Computed values

Q: What does LAK give for cubic La$_{3}$S$_{4}$ [I$\bar{4}$3d]?
A: The ΔE$_{f}$ is -2.4 eV/atom.
Measurements on it find a formation enthalpy of -401 kcal/mol (298 K).

Q: What does r2SCAN+SOC give for rhombohedral ordered In$_{0.25}$Al$_{0.75}$As$_{0.5}$Sb$_{0.5}$ [R3m]?
A: The electron effective mass is 0.11 m_e.

Task: estimate the PBEsol result for hcp Cu.
Answer: crystal density 9.291 g cm⁻³, mean nearest-neighbour distance 2.514 Å, lattice parameter along the a axis 2.514 Å, unit cell dimension c 4.151 Å and mean bond length at the Cu site for 12-fold coordination 2.523 Å
When Cu (fc cubic, Fm-3m) is measured, the density is 8.96 g/cm³ (293 K).

Q: What does HSE06 give for the $\mathrm{v_{O}}$ defect in diopside-type MgCaGe$_{2}$O$_{6}$ (Wyckoff position 8f (0.14, 0.26, 0.66)) (remark: further charges may be stable)?
A: The (2+/0) thermodynamic transition level above the valence band edge is 2.65 eV and the (2+/0) thermodynamic transition level below the conduction band edge is 2.53 eV.

Q: What does r2SCAN give for amorphous Ta62Si38 oxide (remark: a learned potential made the glass)?
A: The DC dielectric constant is 11.137.

Task: estimate the r2SCAN result for monoclinic Ga$_{4}$Cu$_{2}$La$_{3}$ [C2/m].
Answer: ΔE$_{f}$ -0.6 eV/atom

Q: What does r2SCAN give for NiPt [R-3m]?
A: The ΔE$_{f}$ is -0.1 eV/atom.
As measured, NiPt (P4/mmm) has a formation enthalpy of -19 kJ/mol (298 K, calorimetry).

Task: estimate the r2SCAN result for tetragonal Cd$_{2}$RaP$_{2}$ [I4/mmm].
Answer: electron effective mass 0.29 m_e

Q: What does HSE06 give for monoclinic Cu$_{3}$Ni$_{2}$Ru [Pm] (remark: doubtful: it includes the strain energy of another functional's geometry)?
A: The ΔE$_{f}$ is 0.2 eV/atom.

Task: estimate the r2SCANh result for cubic RhScTe [F$\bar{4}$3m].
Answer: volume 20 Å³/atom

Q: What does PBEsol give for tetragonal Nb$_{5}$Se$_{4}$ [I4/m]?
A: The volume is 18 Å³/atom.

Task: estimate the r2SCAN result for scheelite-type SmAsO$_{4}$.
Answer: VB1–VB2 splitting 0.00 eV

Q: What does r2SCAN give for ScRu3C [Pm-3m]?
A: The unscreened plasma energy ħω_pl is 4.4 eV, the r.m.s. band velocity at the Fermi level is 0.48 ×10⁶ m/s, the logarithmic average phonon frequency ω$_{log}$ is 21 meV, the root-mean-square phonon energy ħω_2 weighted by electron–phonon coupling is 27 meV, the product λ⟨ω²⟩ of electron-phonon coupling strength and mean-square phonon energy is 160 meV² and the median phonon energy weighted by α²F(ω)/ω is 19 meV.

Task: estimate the r2SCAN+rVV10 result for monoclinic Na$_{2}$GeSe$_{3}$ [P2$_{1}$/c].
Answer: bulk modulus K 20 GPa

Q: What does r2SCAN+rVV10 give for CsYCoSe3 [Cmcm]?
A: The electron effective mass is 3.00 m_e.

Task: estimate the r2SCAN+rVV10 result for CoGaS3 [P321].
Answer: crystal density 4.05 g cm⁻³, signed distance to the hull of all other phases (positive above) 96 meV atom⁻¹ and energy of cohesion 4.03 eV/atom